{"compound": "rhombohedral Pb₈Zn(BO₃)₆", "space_group": "#148", "method": "DFT-r2SCAN", "G [GPa]": 13.0, "Young modulus [GPa]": 35.8, "ν": 0.37, "density [g/cm3]": 7.11, "bulk modulus (K) [GPa]": 47.6, "universal elastic anisotropy (A_U)": 1.8}
{"compound": "SrPdPt2O6", "space_group": "Cmmm", "method": "r2SCAN with spin–orbit coupling", "remark": "The undoped crystal's own electrons and holes change the coefficient by 10 μV/K or more up to 10¹⁸ per cm³ at 300 K, up to 10²⁰ at 600 K and up to 10²⁰ at 900 K, and the second set's often at heavier doping and lower temperature too. Those values hang on the gap, and on giving electrons and holes the same relaxation time. r2SCAN usually makes a gap too narrow. HSE06 gives these bands a gap of 1.67 eV", "intrinsic σ/τ along c at 300 K [×10¹⁸ per Ω m s]": 0.0027, "intrinsic σ/τ along c at 600 K [×10¹⁸ per Ω m s]": 0.35, "intrinsic σ/τ along c at 900 K [×10¹⁸ per Ω m s]": 2.1}
{"compound": "Rb2Np3HfO12", "space_group": "R-3m", "method": "DFT-r2SCAN", "hull distance [meV per atom]": 36, "E_coh [eV atom⁻¹]": 6.07, "density [g/cm3]": 6.41, "DFT+SOC formation energy [eV atom⁻¹]": -3.065}
{"compound": "cubic ZrB₁₂ (111)/hexagonal Ru₇B₃ (10-10) stack", "method": "r2SCAN+rVV10", "work of separation per unit area [J m⁻²]": 5.17, "shortest interfacial contact distance [angstrom]": 1.81, "V_CPD [eV]": 1.13}
{"compound": "P63/mmc Tm(0001) on 4H SiC(0001)B, fit 2", "method": "r2SCAN+rVV10", "shortest interfacial contact distance [angstrom]": 2.35, "potential step due to the interface dipole [eV]": -0.821}
{"compound": "AlB2-type zirconium boride", "method": "DFT-r2SCAN", "remark": "metallic, and in good metals electrons carry most of the heat", "electronic thermal conductivity from the Wiedemann–Franz law at 300 K [W/m-K]": 140, "B/G ratio": 1.02, "v_l [km s⁻¹]": 9.60, "shear wave velocity [km s⁻¹]": 6.25, "average acoustic velocity [km s⁻¹]": 6.86, "θ_Debye [K]": 939, "κ_L,min [W/m-K]": 2.6, "expt.": "Debye temperature = 910 K"}
{"compound": "hexagonal WGaAl₄", "space_group": "#182", "method": "DFT-r2SCAN", "bulk resistivity times mean free path along the axis where the product is largest [×10⁻¹⁶ Ω m²]": 31.0}
{"compound": "monoclinic Li₂SO₄·H₂O", "space_group": "#4", "method": "LAK", "heat of formation [eV atom⁻¹]": -1.77, "expt.": "formation enthalpy = -414.2 kcal/mol for Li2SO4(H2O) (298 K)"}
{"compound": "rhombohedral Sr₂Ag₁₇", "space_group": "#166", "method": "DFT-r2SCAN", "average Bader volume of Sr [Å^3]": 19.9, "average Bader volume of Ag [Å^3]": 20.0}
{"compound": "cubic Mn₃Ga", "space_group": "#225", "method": "DFT (LDA)", "lowest zone-centre optic mode frequency (negative when imaginary) [cm-1]": 90.12}
{"compound": "HfNi2ZnSb2", "space_group": "I-42d", "method": "DFT-r2SCAN", "zz component of the Hf electric-field-gradient tensor in its principal axis system [×10²¹ V/m²]": 0.59, "hafnium electric field gradient (EFG) asymmetry parameter": 0.00, "absolute value of eQV_zz/h at the hafnium nucleus [MHz]": 48.2, "frequency of the uppermost Hf NQR line [MHz]": 10.3, "zz component of the Ni electric-field-gradient tensor in its principal axis system [×10²¹ V/m²]": -0.87, "nickel electric field gradient (EFG) asymmetry parameter": 0.83}
{"compound": "monoclinic Hf₃Cu₆Ga₅", "space_group": "#12", "system": "neutral V_Hf center (17-fold site), 28-atom simulation cell, with respect to the elemental phases", "method": "AM05", "remark": "doubtful: it includes the strain energy of another functional's geometry", "formation enthalpy [eV]": 3.16}
{"compound": "monoclinic Sc₂HfTiN₄", "space_group": "#10", "method": "DFT-r2SCAN", "elastic stiffness constant C11 [GPa]": 496, "elastic stiffness constant C12 [GPa]": 118, "elastic stiffness constant C13 [GPa]": 125, "elastic stiffness constant C22 [GPa]": 498, "elastic stiffness constant C23 [GPa]": 125, "elastic stiffness constant C33 [GPa]": 489}
{"compound": "LuCuS2", "space_group": "P3m1", "system": "electrons", "method": "r2SCAN with spin–orbit coupling", "peak τ-scaled power factor σS²/τ at 300 K [×10¹⁰ W/(m K² s)]": 27, "peak τ-scaled power factor σS²/τ at 600 K [×10¹⁰ W/(m K² s)]": 72, "peak τ-scaled power factor σS²/τ at 900 K [×10¹⁰ W/(m K² s)]": 110}
{"compound": "isokite (CaMg(PO₄)F)", "system": "electrons as charge carriers", "method": "r2SCAN with spin–orbit coupling", "S (300 K, doping 1e+18 cm⁻³) [uV/K]": -407, "S (300 K, doping 1e+19 cm⁻³) [uV/K]": -216, "S (300 K, doping 1e+20 cm⁻³) [uV/K]": -70}
{"compound": "AlSb (001)/Ti interface", "method": "r2SCAN with HSE06 band edges", "remark": "this method failed a lab check: a barrier's change between two contacts on one III–V crystal; this method failed a lab check: a barrier's change between two nitrides or other such compounds on Si or Ge", "φ_Bn [eV]": 0.88, "φ_Bp [eV]": 0.69, "expt.": "Ti on AlSb: Schottky barrier for holes = 0.53 eV (p-type)"}